First-principles data

* Y$_2$Ir$_2$Al (No. 15): r2SCAN reflectivity (450 nm) 46 %, reflectivity (550 nm) 43 %, reflectivity (633 nm) 51 %, reflectivity (650 nm) 52 %
* Ba$_8$Rh$_3$Ag (No. 166): r2SCAN+rVV10 energy above the hull (EAH) 35 meV/atom, cohesive energy per atom 3.37 eV atom⁻¹, theoretical density 4.91 g/cc
* Sc$_4$TaCo$_5$ (No. 123): r2SCAN bulk modulus B$_0$ 118 GPa
* RbCdSnBr$_5$ (No. 15): r2SCAN+rVV10 energy above the hull (EAH) 77 meV/atom, cohesive energy per atom 2.79 eV atom⁻¹, theoretical density 4.05 g/cc, heat of formation with spin-orbit effects included -1.150 eV atom⁻¹
* Pd$_2$PtZn (No. 123): r2SCAN L* value 84, colour parameter a* 0.00, CIE b* 3, chroma in the CIE L*a*b* colour space 3
* Sr$_3$Ta$_2$MoO$_9$ (No. 164): r2SCAN T$_C$ 421 K, MFA critical temperature T$_c$ 520 K, Curie–Weiss temperature 520 K, bandwidth of spin-wave excitations 203 meV
* AlGeSe (R-3m): r2SCAN+rVV10 magnetic moment 0.00 μB per atom
* BaAlGe (No. 194): r2SCAN V$_{zz}$(Al) 0.05 ×10²¹ V/m², asymmetry parameter η of the Al EFG tensor 0.00, magnitude of C$_Q$(Al) 0.161 MHz, highest NQR transition frequency for Al 0.048 MHz, V$_{zz}$(Ge) -0.80 ×10²¹ V/m², asymmetry parameter η of the Ge EFG tensor 0.00
* silver antimony ditelluride (AgSbTe$_2$) (No. 12): PET-OMat-S (machine-learned potential) cell volume per atom 28.6 Å³ per atom; vs experiment: AgSbTe2 (P4/mmm): volume = 27.91 Å³/atom (293 K, diffraction)
* C$_{11}$H$_{14}$N$_4$O$_2$ (No. 1): r2SCAN+rVV10 effective mass of electrons at an angle of 13° to [110] 11 m_e, effective mass of electrons at an angle of 15° to [011] 26 m_e
* Hf$_4$SnSi (No. 124): r2SCAN ε′(633 nm) 3.3, imaginary part of the relative permittivity at 633 nm 18
* tetragonal silicon(IV) sulfide (No. 122), +1.12% shear strain between [110] and [001]: r2SCAN strain energy per atom 0.317 meV/atom, shear stress 0.406 GPa
* Er(OH)$_2$Cl (No. 11), (100) surface, O termination above H: r2SCAN+rVV10 (remark: 4f levels left out) azimuthally averaged tensile surface stress 1.0 N/m
* BaAl$_2$Ti$_2$O$_8$ (No. 147): r2SCAN upper limit of the phonon spectrum 1100 cm⁻¹, frequency of the uppermost LO branch as q → 0 1100 cm⁻¹, ⟨ω$_{ph}$⟩ 411 cm⁻¹, T$_D$ derived from the average phonon frequency 789 K, maximum phonon gap 66 cm⁻¹, ZPVE 76.5 meV/atom
* ScSe$_2$ (No. 12): r2SCAN + SOC (remark: The undoped crystal's own electrons and holes change the coefficient by 10 μV/K or more up to 10¹⁹ per cm³ at 600 K and up to 10¹⁹ at 900 K, and the second set's often at heavier doping and lower temperature too. Those values hang on the gap, and on giving electrons and holes the same relaxation time. r2SCAN usually makes a gap too narrow. HSE06 gives these bands a gap of 0.87 eV) intrinsic σ/τ at 300 K 0.0012 ×10¹⁸ per Ω m s, intrinsic σ/τ at 600 K 0.14 ×10¹⁸ per Ω m s, intrinsic σ/τ at 900 K 0.85 ×10¹⁸ per Ω m s
* cubic ceria, Fe on the Ce site: r2SCAN with HSE06 band edges (remark: further charges may be stable) number of unpaired electrons in the +4 charge state 0.00, number of unpaired electrons in the +3 charge state 1, number of unpaired electrons in the +1 charge state 3, number of unpaired electrons in the 0 charge state 4, number of unpaired electrons in the -1 charge state 5, number of unpaired electrons in the -2 charge state 4